First-principles data

chalcopyrite CuGaTe2 [I-42d] (on the r2SCAN+rVV10 structure) was studied in AFQMC, under hydrostatic pressure (remark: in a supercell of 8 atoms, carried to the infinite crystal by the RPA), where its bulk modulus equals 58 GPa. As measured, CuGaTe2 (I-42d) has a bulk modulus of 51.5 GPa (from speeds of sound).
Within DFT-r2SCAN, V₃Zn₂N [P4₁32, no. 213] is found to have a bulk modulus of 210 GPa.
Mn₃FeAl₄ [P4/mmm, no. 123] was studied in DFT-r2SCAN, where its bulk modulus equals 105 GPa.
Within r²SCAN+rVV10, Pr₅CoSb₂ [Pnma, no. 62] is found to have a bulk modulus of 57 GPa.
YbCr₂Al₂₀ [Fd3̄m, no. 227] was studied in DFT-r2SCAN, where its bulk modulus equals 91 GPa.
Within DFT-r2SCAN, L21 Co₂HfAl is found to have a bulk modulus of 162 GPa.
Within MACE-MPA-0 (machine-learned potential), K₄Ta₃NbO₁₂ [Im3̄m, no. 229] is found to have a bulk modulus of 171 GPa.
CsBaP [P4/nmm, no. 129] was studied in r²SCAN+rVV10, where its bulk modulus equals 17 GPa.
Ag₆Si₂O₇ [P2/c, no. 13] was studied in DFT-r2SCAN, where its bulk modulus equals 84 GPa.
Within DFT-r2SCAN, TiFeCo₂Ir₂Al₂ [P4̄m2, no. 115] is found to have a bulk modulus of 211 GPa.
Within DFT-r2SCAN, La3PtSi3 [Imm2] is found to have a bulk modulus of 75 GPa.
Na2InIrS4 [R-3m] was studied in DFT-r2SCAN, where its bulk modulus equals 66 GPa.
Within revTPSS, tetragonal TlInSe₂ is found to have a bulk modulus of 28 GPa.
Within DFT-PBEsol, V2CSn [R-3m] is found to have a bulk modulus of 141 GPa.
IrPb [Cmcm, no. 63] was studied in PET-OMAD-S (machine-learned potential), where its bulk modulus equals 137 GPa.
Within DFT-PBEsol, NaGaGeO₄ [I4̄, no. 82] is found to have a bulk modulus of 48 GPa.